At the r²SCAN+rVV10 level, Li2Y2USe6 in #12 shows a calculated Eg^dir of 0.87 eV and a calculated SOC-corrected band gap of 0.75 eV.

At the HSE06 level, AcMoO4 in #88 shows a calculated Eg^dir of 1.99 eV.

According to HSEsol, MgSnAsP in #24 has a calculated Eg^dir of 1.71 eV, a calculated SOC-corrected band gap of 1.66 eV, a density ρ of 4.02 g/cm^3 and an energy above the lowest-energy combination of other phases of 10 meV atom⁻¹.

According to HSE06, BaPdF4 in #70 has a calculated Eg^dir of 3.63 eV and a calculated SOC-corrected band gap of 3.46 eV.

According to r²SCAN, Ca4Nb2O9 in #14 has a calculated Eg^dir of 3.93 eV.

Experiment gives KTaO3 (Pm-3m) a smallest direct gap of 4.15 eV (295 K, spectroscopic ellipsometry). At the HSE06+D3 level, KTaO3 in Pm-3m shows a calculated Eg^dir of 4.28 eV.

Experimentally, CdTe (F-43m) has a band gap of 1.45 eV (cubic) and a band gap of 1.45 eV (bulk). According to GW (G0W0@r²SCAN), zinc-blende cadmium telluride in #216 has a calculated Eg^dir of 1.80 eV, a Z_VBM of 0.77, a quasiparticle residue at the bottom of the conduction band of 0.79, a calculated SOC-corrected band gap of 1.54 eV and a calculated smallest direct gap including spin–orbit coupling (SOC) of 1.54 eV.

At the HSE06 level, AgMnF6 in I4/mmm shows a calculated Eg^dir of 2.17 eV.